Computed values

| compound | symmetry | system | method | remark | result | expt. |
|---|---|---|---|---|---|---|
| Y4IrIn3 | P4/mmm | - | r2SCAN | - | magnetization M 0.02 μ_B/atom | - |
| hexagonal Cu3MnScHfO6 | P6322 | transition: Néel | HSE06 fit to orders, Monte Carlo | - | T_N (HSE06, fit to magnetic configurations) 1 K | - |
| amorphous Hf39La26Al24Ta11 oxide | - | - | r2SCAN | a learned potential made the glass | ε(0) 19.179 | - |
| LiY2NbO6 | P21/c | - | r2SCAN | - | E_f -3.34 eV/atom | - |
| monoclinic Ag2SeF6 | C2/m | - | r2SCAN | - | ΔE_hull 56 meV/atom; cohesive energy of the solid 2.97 eV/atom; density 5.17 g/cm³ | - |
| tetragonal Ag2ZnGa | P4/mmm | - | r2SCAN | - | spectral width of the indefinite-permittivity range 0.00 eV; mean imaginary part of the interband dielectric function from 800 to 2500 nm 37 | - |
| tetragonal ZnInGaTe4 | I-4 | - | r2SCAN+rVV10 | - | effective mass of electrons 0.34 m₀ | - |
| Sb2O3 | C2/m | - | HSE06 | - | calculated E_g^dir 2.87 eV; calculated fundamental gap including spin–orbit effects 2.55 eV; calculated smallest same-k valence-to-conduction gap with SOC 2.85 eV | Sb2O3 (Pccn): band gap = 3.32 eV (powder, UV-Vis diffuse reflectance); Sb2O3 (phase not stated): band gap = 4.2 eV |
| hexagonal Ca2IrAl3 | P63/mmc | - | PBEsol+SOC | - | phonon energy at 50% accumulation of the 77 K electrical resistivity 17 meV | - |
| monoclinic NaNb3O6F3 | C2 | - | r2SCAN | - | average volume per atom 14.0 Å³ per atom | - |
| monoclinic MgCuIn3 | P21/c | - | r2SCAN | - | average volume per atom 21.0 Å³ per atom | - |
| CaY2ScBi4 | P2/m | - | r2SCAN+rVV10 | - | Sc quadrupolar coupling magnitude 1.75 MHz; highest Sc NQR frequency 0.374 MHz | - |